Computed values

| Crystal | Symmetry | Case | Functional | Result | experiment |
|---|---|---|---|---|---|
| orthorhombic CrRh3O6 | Pbca | - | r2SCAN+U | computed Eg (direct) 1.20 eV | - |
| triclinic HfTiO4 | P-1 | - | GW (G₀W₀@r2SCAN) | computed Eg (direct) 5.32 eV; quasiparticle weight at the valence band maximum 0.76; Z_CBM 0.75; computed Eg (with SOC) 5.19 eV; computed lowest direct bandgap including spin-orbit interaction 5.32 eV | HfTiO4 (orthorhombic, Pbcn): optical gap = 3.42 eV (film, annealed, indirect allowed transition, XPS Hf:Ti 0.38:0.62, optical absorption) |
| Li2In2GeS6 | Cc | on the r2SCAN structure | HISS | computed Eg (direct) 3.57 eV | band gap = 3.45 eV |
| monoclinic YBi2SbTe6 | P21/c | - | r2SCAN+rVV10 | computed Eg (direct) 0.91 eV | - |
| trigonal Ce6TiSi2S14 | P3 | - | HSE06 | computed Eg (direct) 1.13 eV | - |
| tetragonal LiMg2InTe4 | I-42m | - | HSE06 | computed Eg (direct) 2.68 eV; computed Eg (with SOC) 2.40 eV; computed lowest direct bandgap including spin-orbit interaction 2.40 eV | - |
| InRuI6 | C2 | - | HSE06 | computed Eg (direct) 1.39 eV | - |
| monoclinic Li2TiS3 | C2/m | - | HSE06 | computed Eg (direct) 1.77 eV | - |
| Cu2BeSiS4 | I-42m | - | HSE06 | computed Eg (direct) 2.84 eV | - |
| monoclinic Mn2Br3Cl | C2/m | - | HSE06 | computed Eg (direct) 4.13 eV | - |
| tetragonal CsRbK2H4 | I4/mmm | - | r2SCAN+rVV10 | computed Eg (direct) 2.64 eV | - |
| monoclinic RbThZrP3 | P21/m | - | HSEsol | computed Eg (direct) 0.65 eV; computed Eg (with SOC) 0.57 eV; crystal density 5.43 g/cc; signed distance to the hull of all other phases (positive above) 111 meV/atom | - |
| KNa2Sb | Fm-3m | - | HSE06 | computed Eg (direct) 1.52 eV; computed Eg (with SOC) 1.33 eV | band gap = 1.0 eV (cubic, AlCu2Mn type, p-type), band gap = 1.0 eV |
| orthorhombic RbMgIn2Cl5 | Immm | - | HSE06 | computed Eg (direct) 3.94 eV; computed Eg (with SOC) 3.92 eV | - |
| Sr3TeO4I2 | Amm2 | - | HSE06 | computed Eg (direct) 4.59 eV; computed Eg (with SOC) 4.17 eV; computed lowest direct bandgap including spin-orbit interaction 4.28 eV | - |
| monoclinic BiInS3 | P21/m | - | HSE06 | computed Eg (direct) 2.15 eV | BiInS3 (Pnma): band gap = 1.3 eV (film, 500 nm, optical absorption) |
| triclinic Li2MnV(PO4)2(OH)2 | P-1 | - | r2SCAN+U | computed Eg (direct) 1.26 eV | - |
| tetragonal KCuZnTe2 | I-4m2 | - | HSE06 | computed Eg (direct) 1.87 eV; crystal density 5.04 g/cc; signed distance to the hull of all other phases (positive above) 17 meV/atom | KCuZnTe2 (tetragonal, I4/mmm): density = 5.172 g/cm³ (calculated from X-ray cell) |
| monoclinic K2Pb3Cl8 | C2/m | - | HSE06 | computed Eg (direct) 4.45 eV; computed Eg (with SOC) 3.90 eV; computed lowest direct bandgap including spin-orbit interaction 4.00 eV | - |
| monoclinic RbK3Cu2As2 | Pm | - | r2SCAN+rVV10 | computed Eg (direct) 1.34 eV | - |
| orthorhombic MgSiP2 | Pna21 | - | HSEsol | computed Eg (direct) 2.57 eV; crystal density 2.30 g/cc | MgSiP2 (chalcopyrite, I-42d): band gap = 2.34 eV (UV-vis-NIR transmittance), density = 2.3 g/cm³ (298 K, X-ray) |
| orthorhombic BaTiS3 | Pnma | - | HSE06 | computed Eg (direct) 0.74 eV; computed Eg (with SOC) 0.70 eV; computed lowest direct bandgap including spin-orbit interaction 0.71 eV | BaTiS3 (hexagonal room-temperature phase, P63cm): band gap = 0.3 eV (300 K, scanning tunnelling spectroscopy); BaTiS3 (quasi-1D hexagonal, P63cm): band gap = 0.28 eV (optical absorption) |
| Tl2Ag2PtO6 | C2/m | - | HSE06 | computed Eg (direct) 1.47 eV; computed Eg (with SOC) 1.37 eV; computed lowest direct bandgap including spin-orbit interaction 1.46 eV | - |
| tetragonal In2AsP | I-42d | - | HSE06 | computed Eg (direct) 0.84 eV; computed Eg (with SOC) 0.76 eV | - |